First-principles data

PrOs2B2 [Fddd] / DFT-r2SCAN (remark: without LO-TO splitting) / ω_max(Γ) 786 cm^-1
Ti-Zn-Al compound Ti4ZnAl11 [#99] / TASK / density of electronic states g(E) within roughly 0.4 eV on either side of the Fermi level 0.306 states/eV per atom
9R-RuBaO3, biaxially strained by +2% in the (0001) plane / DFT-r2SCAN / a-axis length 5.869 angstrom / c-axis lattice parameter 21.33 angstrom / mass density 6.726 g/cc / avg. NN distance rNN 2.187 angstrom / shortest Ru–X distance (X in the first shell) 1.988 angstrom / distance from Ru to its farthest first-shell neighbor 2.008 angstrom [measured: unstrained RuBaO3 (9R, R-3m): a = 5.75, c = 21.6 Å (ceramic)]
Ba4ZnIr3O12 (barium zinc iridium oxide) [#166] / DFT-r2SCAN / heat of formation -1.91 eV/atom
MgHf2O5 (magnesium hafnium oxide) [#63], F(O) center, crystallographic site 8f, atomic coordinates (0, 0.05, 0.11) / r2SCAN with HSE06 band edges / (1+/0) level relative to the valence band maximum 5.46 eV / (1+/0) level's depth below the conduction band minimum 1.00 eV
SrCuS2O6 [P-1] / DFT-HSE06 / volume 14.2 Å3/atom
Na2FeAlO4 [C2221] / r2SCAN+U / volume 13.2 Å3/atom
AgAsOS [#4] / DFT-r2SCAN / 4d orbital population per Ag atom (occupied states) 9.8 / mean energy of the filled silver 4d states measured from the valence band edge -3.36 eV / 4s orbital population per As atom (occupied states) 1.5 / mean energy of the filled arsenic 4s states measured from the valence band edge -8.93 eV / 4p orbital population per As atom (occupied states) 1.9 / mean energy of the filled arsenic 4p states measured from the valence band edge -4.43 eV
SrPTe3 [#14], H(i) center / r2SCAN+rVV10 with HSE06 band edges / zero-phonon transition energy for electron capture by the q = 0 defect 1.26 eV / relaxation energy for electron capture in charge state 0 1.09 eV
monoclinic Cu2GeS3 [Cc], S on Ge's site / r2SCAN with HSE06 band edges (remark: further charges may be stable) / number of singly occupied orbitals in the 0 charge state 0.00 / number of singly occupied orbitals in the -1 charge state 1
Sc3InGaN5 (scandium indium gallium nitride) [#160], Vac(Sc) (q = 0) center (site 2 of 3), 40-atom supercell, elemental reference states / r2SCAN+D3(BJ)-ATM (remark: doubtful: it includes the strain energy of another functional's geometry) / E_f 10.54 eV
ScNbSi2 (scandium niobium silicide) [#13] / DFT-r2SCAN / shear modulus μ 92.4 GPa / E-modulus 230 GPa / ν 0.24 / mass density 4.93 g/cc / bulk modulus B 148 GPa / universal anisotropy index A^U 0.55
Na3Sc3SnSe8 (sodium scandium tin selenide) [#166], 119Sn Mössbauer spectroscopy / r2SCAN+rVV10 / tin isomer shift referenced to SnO2 or CaSnO3 1.34 mm/s / electric quadrupole splitting at the tin nucleus 0.18 mm/s / principal component of the electric field gradient at the tin site -2.16 ×10²¹ V/m² / EFG asymmetry parameter η at the Sn site 0.00
Zn2GaCr3Se8 (zinc gallium chromium selenide) [#166] / DFT-HSE06 / calculated band gap 1.23 eV
YbTaO4 [P2/c] / DFT-r2SCAN / bulk modulus K 156 GPa
RbAg2VO4 (rubidium silver vanadium oxide) [#121] / DFT-r2SCAN / me* 0.96 m₀
Li-Pd-Au compound Li2Pd3Au7 [#69] / the Boltzmann equation for a metal (on r2SCAN's electron-phonon coupling, with PBEsol's spin-orbit correction) / r2SCAN electron mean free path at 300 K, including any spin-orbit correction 20.7 nm / phonon-limited electrical resistivity at 300 K 6.72 uOhm cm / r2SCAN resistivity of a square wire of width 8 nm at 300 K, including any spin-orbit correction 15.7 uOhm cm / τ_Drude (300 K, r2SCAN, SOC-corrected where applicable) 24.6 fs / maximum-to-minimum directional resistivity ratio from r2SCAN with any spin-orbit coupling correction 1.46 / phonon-limited resistivity at 300 K along the most conductive direction (r2SCAN, with any spin-orbit correction) 6.00 uOhm cm
La3RuGa3Ge2 (lanthanum ruthenium gallium germanide) [#189] / DFT-r2SCAN / bulk modulus K 74 GPa
FeTi2O5 (iron titanium oxide) [#15] / r2SCAN+U / TN 18 K / magnetic transition temperature from mean-field theory (MFT) 46 K / ΘCW -40 K / spin-wave bandwidth 6.5 meV / maximum magnon velocity v_max 3.0 km/s / lowest magnon velocity 0.77 km/s [measured: FeTi2O5 (Cmcm): Néel temperature 41.8 K (with Fe and Ti partly mixed on their sites, by muon-spin rotation, on single crystals)]
La-Y-Pd compound LaY2Pd [#123] / DFT-r2SCAN / CIE L* 80 / a* 3 / b* (CIELAB color) -1 / chroma (C*ab) 3
CoGeSi [#216] / DFT-PBEsol / Debye temperature ΘD from the average sound velocity 396.1 K
vanadium dihydride (111) on zinc diarsenide (010) / r2SCAN+rVV10 / shortest nearest-neighbor distance across the interface 2.22 angstrom / dipole-induced potential shift at the interface 0.0195 eV
MgCdZn2S4 [Cm], +2.4% biaxial strain in the (001) plane, other dimensions held / TM / calculated band gap 1.93 eV
Mg-Zn compound Mg4Zn3 [#148], Ag(Mg) center (next to 8 Mg and 6 Zn), 1/16 substitution / DFT-PBEsol / ΔE_sub -0.65 eV
Ca2BiF (calcium bismuth fluoride) [#129] / DFT-r2SCAN / shear modulus μ 27.5 GPa / E-modulus 69.2 GPa / ν 0.26 / mass density 5.28 g/cc / bulk modulus B 47.5 GPa / universal anisotropy index A^U 0.98
SrMgZnN2 (strontium magnesium zinc nitride) [#143] / DFT-r2SCAN / heat of formation -0.67 eV/atom
Ca2Fe2Ge2C [C2/m], (100) surface, ending in half a plane of Ca over Ge / DFT-r2SCAN / work function Φ 3.46 eV
Mg2GaCr3S8 (magnesium gallium chromium sulfide) [#166] / DFT-r2SCAN / square root of the c-axis mean-square displacement (MSD) of Mg at 298 K 0.093 angstrom / square root of the mean-square displacement (MSD) of Mg along an axis normal to c at 298 K 0.092 angstrom / square root of the c-axis mean-square displacement (MSD) of Ga at 298 K 0.083 angstrom / square root of the mean-square displacement (MSD) of Ga along an axis normal to c at 298 K 0.098 angstrom / square root of the c-axis mean-square displacement (MSD) of Cr at 298 K 0.078 angstrom / square root of the mean-square displacement (MSD) of Cr along an axis normal to c at 298 K 0.077 angstrom
Li-Pd-Cd compound Li4PdCd [#63] / DFT-r2SCAN / average net Bader charge per Li atom 0.84 e / average net Bader charge per Pd atom -2.04 e / average net Bader charge per Cd atom -1.33 e
ZrAgRbSeS2 [#11], for T = 300 K / r2SCAN+rVV10 / median mean free path Λ of thermal energy carriers 29 nm / median heat-carrier speed 2.1 km/s / median relaxation time τ of the heat carriers 14 ps
amorphous 39.9Al2O3·50.3SiO2·9.8MgO / r2SCAN+rVV10 (remark: a learned potential made the glass) / Cahill minimum lattice thermal conductivity at 300 K 1.3 W/(m·K) / Cahill–Pohl κ_min in the high-temperature limit 1.6 W/(m·K) / longitudinal sound velocity vl 6.89 km/s / transverse sound velocity 3.96 km/s
NiPt3Se8 (nickel platinum selenide) [#166] / r2SCAN+rVV10 / NN Ni–Se separation 2.41 angstrom / NN Pt–Se separation 2.50 angstrom